In3SbS6 (P21/m), electrons; HSE06 + SOC; Seebeck coefficient at 300 K (doping 1e+18 per cm³): -542 μV/K; Seebeck coefficient at 300 K (doping 1e+19 per cm³): -345 μV/K; Seebeck coefficient at 300 K (doping 1e+20 per cm³): -154 μV/K; Seebeck coefficient at 300 K (doping 1e+21 per cm³): -46 μV/K
NiNTe (No. 71); r2SCAN+rVV10; calculated band gap: 0.00 eV
Cs4CuSbTe (No. 160), temperature: 300; Boltzmann equation in PET-MAD, on a structure that the potential relaxed and DFT didn't; mean width of the phonons, as a share of their frequency, at 300 K by the Boltzmann equation in a learned potential: 8.69 %
SrGe(PO4)2 (C2/m), neutral Sr vacancy, Sr-rich; r²SCAN; formation energy: 12.00 eV
Sc2W2Si2C (No. 12); r²SCAN; field gradient Vzz (Sc): 1.59 ×10²¹ V/m²; field gradient's asymmetry (Sc): 0.27; quadrupole coupling size (Sc): 8.47 MHz; highest NQR line (Sc): 1.80 MHz; field gradient Vzz (W): -31.4 ×10²¹ V/m²; field gradient's asymmetry (W): 0.22
Hg2As3Cl (C2/c); r2SCAN+rVV10; energy above hull: 0.0 meV/atom; cohesive energy: 2.28 eV/atom; density: 7.41 g/cm³; formation energy with spin-orbit coupling: -0.288 eV/atom
Li4TaNb3O12 (No. 146); GW (G0W0 from r2SCAN); quasiparticle weight at valence top: 0.75; quasiparticle weight at conduction bottom: 0.79; calculated band gap with spin-orbit coupling: 5.35 eV; vs lab value: LiNb0.75Ta0.25O3 (alloy, R3c): band gap = 4.1 eV (diffuse reflectance)
MnGe2F6 (No. 15); r2SCAN+U+rVV10 shifted to the HSE06 gap; refractive index at long wavelengths: 1.64; electronic permittivity: 2.69; refractive index at 589 nm: 1.67; birefringence at long wavelengths: 0.094; birefringence at 589 nm: 0.113; Abbe number: 29
Ni2AlSi2 (No. 164); v2-sregTM; density of states within about 0.4 eV of the Fermi level: 0.276 states/eV per atom
P4/nmm SnO(001) on Cmcm Ta3N5(110); r2SCAN+rVV10; work of separation: 0.574 J/m²; shortest distance across: 2.36 Å; interface dipole: -0.153 eV
Sr2Au3Sn (No. 25); r²SCAN; states at the Fermi level per eV per atom of its element (Sr 4d): 0.32; states at the Fermi level per eV per atom of its element (Au 5d): 0.049; states at the Fermi level per eV per atom of its element (Sn 5s): 0.042; states at the Fermi level per eV per atom of its element (Sn 5p): 0.55
Na5P3O10·6H2O (No. 2); r2SCAN+rVV10; lowest optical vibration at Γ: 46 cm⁻¹; highest vibration at Γ, with the longitudinal shift: 3812 cm⁻¹; static permittivity across the layers: 4.30
Hg2Pb3S4Se (I-4m2); GGA-PBEsol; hole mass (harmonic mean over directions): 0.602 m_e
KRhSeS (No. 160); r²SCAN; mean electron effective mass: 0.44 m_e
Hf4CuInC2 (P-6m2); r²SCAN; permittivity at 633 nm (ε1): -1.4; permittivity at 633 nm (ε2): 13
Ag3AuCd2O8 (No. 2), under biaxial strain of -3.6% in the (010) plane; r²SCAN; energy relative to the unstrained cell: 20.54 meV/atom; mean in-plane stress, positive in tension: -7.303 GPa
zinc-blende CdTe (F-43m), Cl on Te's site next to In on Cd's site; HSE; transition level above valence band (+2/0): 0.99 eV; transition level below conduction band (+2/0): 0.53 eV
Cu5Te6 (No. 12); r²SCAN; plasma frequency: 4.62 eV; rms Fermi velocity: 5.79 ×10⁵ m/s; resistivity times mean free path: 14.4 ×10⁻¹⁶ Ω m²; lowest plasma frequency: 4.25 eV; highest plasma frequency: 5.13 eV; resistivity times mean free path along best axis: 12.2 ×10⁻¹⁶ Ω m²
In0.25Ga0.75As0.375P0.625/In0.4375Al0.5625As0.25P0.75 heterostructure on a (001) AlAs0.4375P0.5625 substrate; HSE06 + SOC; electron barrier from the first layer into the second: -0.130 eV; hole barrier from the first layer into the second: 0.349 eV; calculated first layer's gap: 1.732 eV; calculated second layer's gap: 1.951 eV
stannite copper cadmium germanium selenide; GGA-PBEsol; lowest optical phonon at the zone centre (negative if imaginary): 44.16 cm⁻¹
hexagonal beta-CuCNS, tin-for-sulfur substitution (Sn_{S}), substituted fraction x = 1/8; r²SCAN (remark: doubtful); net spin moment of the cell: 0.250 μB; largest spin moment on one atom: 0.025 μB
V2Mo3 (No. 166); r2SCAN+SOC; volume: 14.6 Å³/atom
La3Si2O8Cl (C2/c); r²SCAN; electron density of states mass: 40 m_e; effective density of conduction states at 300 K: 6.4e+21 per cm³; distance to the next conduction band: 0.00 eV; hole mass: 4.7 m_e; hole density of states mass: 7.5 m_e; effective density of valence states at 300 K: 5.2e+20 per cm³
Al4SnO7 (Pmn21); r²SCAN (remark: signs depend on the cell's orientation); second-harmonic coefficient (d33): -0.61 pm/V; second-harmonic coefficient (d32): 0.33 pm/V; second-harmonic coefficient (d31): 0.12 pm/V